r2SCAN+rVV10 predicts that orthorhombic Na$_{2}$SiP$_{2}$ in Ibam (remark: without LO-TO splitting) has a highest phonon wavenumber at q = 0 (without LO–TO splitting) of 505 1/cm.

r2SCAN+U predicts that alpha-FeMoO4 in C2/m has a formation energy of -1.84 eV per atom. When FeMoO4 (C2/m) is measured, the formation enthalpy is -1060 kJ/mol (298 K, Kubaschewski's thermochemical tables).